Simulation summary

HSE run on Ga2B2N3P (R3m) finished: calculated E_g^dir = 1.826 eV
HSE run on Ba2CuInO3S (P4/nmm) finished: calculated E_g^dir = 1.706 eV, 50th-percentile optical transition energy = 7.790 eV
HSE run on MgSiO3 (P21/c), (100)-plane biaxial strain: +1% finished: calculated E_g^dir = 6.697 eV, direction-averaged hole mass m_h (harmonic mean) = 5.935 m_e, strain energy = 1.014 meV per atom, average in-plane stress (tensile positive) = 1.533 GPa [measured: unstrained MgSiO3 (enstatite, Pbca): band gap 8.8 eV (300 K, normal-incidence specular reflectance)]
GW (G0W0 from r2SCAN) run on ordered Mg0.5Zn0.5O (P-4m2), 4.5 GPa finished: calculated E_g^dir = 4.273 eV [measured: Mg0.5Zn0.5O (alloy, P63mc): band gap 4.5 eV (film)]
WC run on wurtzite BAs (P63mc) finished: calculated E_g^dir = 2.153 eV [measured: BAs (zinc blende, F-43m): smallest direct gap 4.12 eV (300 K, spectroscopic ellipsometry)]
TASK run on B5P3Sb2 (R3m), (0001)-plane biaxial strain: +3% finished: calculated E_g^dir = 1.020 eV
r²SCAN run on Zn2GeSiSb3P (P1) finished: calculated E_g^dir = 0.743 eV
HSE run on Rb3ReO4 (Imm2) finished: calculated E_g^dir = 3.211 eV, 50th-percentile optical transition energy = 8.795 eV
rSCAN run on VPtAl (F-43m) finished: calculated E_g^dir = 0.267 eV
HSE run on NaK3TiS4 (P-43m), cell parameters taken from NaAg3TiS4 finished: calculated E_g^dir = 2.404 eV
HSE run on K2NiF4-type Ca2SiO4, (100)-plane biaxial strain: +2% finished: calculated E_g^dir = 6.881 eV, strain energy = 7.857 meV per atom, average in-plane stress (tensile positive) = 6.053 GPa
GLLB-SC run on hexagonal diamond Si (P63/mmc), (10-11) surface, 10.3 Å film, hydrogen-capped finished: calculated E_g^dir = 1.798 eV [measured: bulk Si (diamond structure, Fd-3m): smallest direct gap 3.35 eV (at Gamma point)]